Calculated properties

DyNiP [No. 194] | r2SCAN | average volume per atom 17 Å^3/atom
NaYTe$_4$ [No. 125] | r²SCANh | average volume per atom 31 Å^3/atom
La3Ag3Au2 [P-62m] | r2SCAN | average volume per atom 26 Å^3/atom
Ga$_4$N$_2$PAs [No. 121] | r²SCAN+D3(BJ) | average volume per atom 16 Å^3/atom
YVF$_7$ [No. 14] | r²SCAN+U | average volume per atom 14 Å^3/atom
PtAg$_2$Au$_9$ [No. 123] | r2SCAN | average volume per atom 17 Å^3/atom
MgSn$_4$Se$_5$ [No. 12] | SevenNet-l3i5 (machine-learned potential) | average volume per atom 27 Å^3/atom
paramelaconite (Cu$_4$O$_3$), -0.8% biaxial strain parallel to (110) | PBEsol (remark: doubtful) | average volume per atom 12 Å^3/atom [experiment: unstrained Cu4O3 (I41/amd): volume = 12.09 Å³/atom (diffraction)]